CrLi$_2$NaO$_4$ in I-42m, #121 by mTASK → largest atomic spin magnetic moment 1.077 μB
MnLaSbO$_6$ in P312, #149, biaxial ε$_∥$ = -3%, (10-10) plane by mTASK → largest atomic spin magnetic moment 3.126 μB
MnAlSb$_2$O$_8$ in Cmmm, #65 by r²SCAN → largest atomic spin magnetic moment 3.739 μB
SnV$_2$O$_6$ in P-31m, #162, AFM, alternating (11-20) planes by TM → largest atomic spin magnetic moment 0.000 μB
KGdTe2 in R-3m, -0.8% uniaxial strain along [0001] by r2SCAN+SOC → largest atomic spin magnetic moment 6.781 μB, maximum absolute site-resolved orbital moment m$_{orb}$ 0.010 μB
NiCa$_2$N$_2$ in I4/mmm, #139, applied [001]–[110] shear of +2.4% by mBEEF → largest atomic spin magnetic moment 1.103 μB
IrBaK$_2$O$_4$ in I-4m2, #119, biaxial ε$_∥$ = -2%, (001) plane by M06-SX → largest atomic spin magnetic moment 1.834 μB
ZrMnCu$_2$S$_4$ in Fmm2, #42 by WC → largest atomic spin magnetic moment 4.051 μB
VPbO$_3$ in P2$_1$/m, #11, AFM, alternating (010) planes by optB88-vdW → largest atomic spin magnetic moment 0.901 μB
RuCs$_2$Cl$_2$Br$_4$ in I4/mmm, #139 by MS1 → largest atomic spin magnetic moment 1.566 μB
MnCs$_3$O$_4$ in I-42m, #121 by r2SCAN0 → largest atomic spin magnetic moment 1.884 μB
Fr2MnI2Cl4 in I4/mmm, +1% biaxial strain in the (001) plane by TASK → largest atomic spin magnetic moment 3.842 μB
nickel orthosilicate spinel, biaxial ε$_∥$ = -1.5%, (111) plane by r²SCAN → largest atomic spin magnetic moment 1.681 μB, energy relative to the unstrained structure 5.149 meV/atom, average in-plane normal stress (+ tensile, − compressive) -6.003 GPa; vs lab value: unstrained Ni2SiO4 (Pnma): ordered moment = 2.03 μB (for Ni, 2 K, neutron powder diffraction)
EuOH in R-3m, #166 by PBEsol → largest atomic spin magnetic moment 6.087 μB
RbCrSe2 in R-3m, spins parallel by HSE06 → largest atomic spin magnetic moment 3.189 μB
TiYSi$_2$O$_7$ in C2, #5 by HLE17 → largest atomic spin magnetic moment 0.948 μB
hexagonal DyFe3B2 in #191 by PBEsol+SOC → largest atomic spin magnetic moment 4.601 μB, maximum absolute site-resolved orbital moment m$_{orb}$ 2.317 μB
FeLiI$_4$ in P2/m, #10, AFM, alternating (010) planes by r2SCAN+rVV10 → largest atomic spin magnetic moment 3.758 μB, energy relative to the ferromagnetically initialized state -48.21 meV per Fe atom
manganese hexafluorotitanate in Fm-3m, #225 by HSE06 → largest atomic spin magnetic moment 4.236 μB
Tb$_2$Ba$_3$O$_5$Cl$_2$ in I4/mmm, #139 by PBEsol+U → largest atomic spin magnetic moment 5.883 μB
Ni$_2$La$_2$O$_5$ in C2/c, #15 by r²SCAN → largest atomic spin magnetic moment 1.593 μB
Cu$_4$Ce$_4$O$_4$Te$_3$S in I4mm, #107 by SOGGA → largest atomic spin magnetic moment 0.894 μB
cubic potassium hexachlororhenate by LDA (remark: not the ground state) → largest atomic spin magnetic moment 1.670 μB; vs lab value: ordered moment = 2.6 μB (for Re, 4.2 K)
barium vanadium sulfide in Pm-3m, #221 by rev-vdW-DF2 (remark: doubtful) → largest atomic spin magnetic moment 0.278 μB